DFT results

When Sr<sub>2</sub>HfPd<sub>3</sub>Sb<sub>4</sub> (space group P-4m2, #115) is calculated with DFT-r2SCAN, the reflectance (450 nm) is 38 %, the reflectance (550 nm) is 38 %, the reflectance (633 nm) is 42 % and the reflectance (650 nm) is 43 %. We ran r2SCAN+rVV10 on RbTlF<sub>2</sub> (space group Pmmn, #59) (2 + 2 superlattice) and found that its volume is 22.2 Å³/atom. Experimentally, unstrained PbO2 (P42/mnm) has a volume of 13.88 Å³/atom (diffraction). We ran DFT-HSE06 on beta-plumbic oxide (space group P4<sub>2</sub>/mnm, #136) (-1.5% uniaxial strain along [100]) and found that its volume is 13.8 Å³/atom. We ran DFT-r2SCAN on TaNbC (space group Pnma, #62) and found that its elastic constant (C11) is 465 GPa, its elastic constant (C12) is 141 GPa, its elastic constant (C13) is 161 GPa, its elastic constant (C22) is 490 GPa, its elastic constant (C23) is 134 GPa and its elastic constant (C33) is 469 GPa.